{"formula": "trigonal AuIn2Pd", "sg": "P-3m1, #164", "case": "-3% (0001) biaxial strain", "xc": "HSE06", "calculated E_gap [eV]": 0.00}
{"formula": "triclinic C4H17MnN3O10S", "sg": "P-1, #2", "xc": "HSE06", "calculated E_gap [eV]": 3.41}
{"formula": "Ti6RhCu", "sg": "I4/mmm", "case": "(100) surface, 10.6 Å film", "xc": "HISS", "calculated E_gap [eV]": 0.00}
{"formula": "K3Ta2AsS11", "sg": "Cc", "xc": "PBEsol", "calculated E_gap [eV]": 1.76, "experiment": "optical gap 2.21 eV (powder, electronic absorption spectroscopy)"}
{"formula": "rhombohedral B3BiC3PtY2", "sg": "R3, #146", "xc": "r2SCAN", "calculated E_gap [eV]": 0.00}
{"formula": "orthorhombic BeCsScTe3", "sg": "Cmcm, #63", "xc": "HSE06", "calculated E_gap [eV]": 1.63}
{"formula": "orthorhombic IrMo8O48Sc15", "sg": "Fmm2, #42", "xc": "HSE06", "calculated E_gap [eV]": 1.80}
{"formula": "monoclinic Cu2O19Rb2Si8", "sg": "P2_1/m, #11", "xc": "HSE06", "calculated E_gap [eV]": 4.70}
{"formula": "monoclinic AgCuGa2W4", "sg": "Pm, #6", "case": "+3% biaxial strain in (001), no Poisson relaxation", "xc": "HSE06", "calculated E_gap [eV]": 0.00}
{"formula": "orthorhombic Ag3Ba2P4", "sg": "Ibam, #72", "xc": "HSE06", "calculated E_gap [eV]": 0.00}
{"formula": "trigonal Cl6NaTcTl", "sg": "P-31c, #163", "xc": "HSE06", "calculated E_gap [eV]": 2.53}
{"formula": "K2DyTmS4", "sg": "P2/m", "xc": "r2SCAN+rVV10", "remark": "4f levels left out", "calculated E_gap [eV]": 2.64}
{"formula": "trigonal Ba2H3I", "sg": "P-3m1, #164", "xc": "r2SCAN", "calculated E_gap [eV]": 2.75}
{"formula": "cubic Al2IrV", "sg": "Fm-3m, #225", "xc": "r2SCAN-L", "calculated E_gap [eV]": 0.00}
{"formula": "orthorhombic AgCl5GeK2", "sg": "Cmc2_1, #36", "xc": "r2SCAN+rVV10", "calculated E_gap [eV]": 3.03}
{"formula": "monoclinic ordered BeTe0.6Se0.4", "sg": "C2, #5", "xc": "HSE06", "calculated E_gap [eV]": 2.84}
{"formula": "monoclinic GeO3Sr", "sg": "P2_1/c, #14", "xc": "HSE06", "calculated E_gap [eV]": 5.22, "experiment": "GeO3Sr (cubic perovskite, Pm-3m): band gap 2.7 eV"}
{"formula": "SiGe3Cl8", "sg": "Pm", "xc": "GW (G0W0 from HSE06)", "calculated E_gap [eV]": 3.85}
{"formula": "tetragonal Mo2RhV3", "sg": "P4/mmm, #123", "case": "at the lattice parameters of Ta3Mo2Rh", "xc": "LDA", "calculated E_gap [eV]": 0.00}
{"formula": "tetragonal AlMoNb4", "sg": "P4/mmm, #123", "xc": "HSE06", "calculated E_gap [eV]": 0.00}
{"formula": "orthorhombic MoTa", "sg": "Cmmm, #65", "xc": "r2SCAN", "calculated E_gap [eV]": 0.00}
{"formula": "tetragonal BaGa2In2", "sg": "I4/mmm, #139", "xc": "r2SCAN", "calculated E_gap [eV]": 0.00}
{"formula": "monoclinic AlAsGa3Sb3", "sg": "Pm, #6", "xc": "r2SCAN+SOC", "calculated E_gap [eV]": 0.00}
{"formula": "HfSnTe4", "sg": "C2/m", "xc": "r2SCAN+D3(BJ)", "calculated E_gap [eV]": 0.00}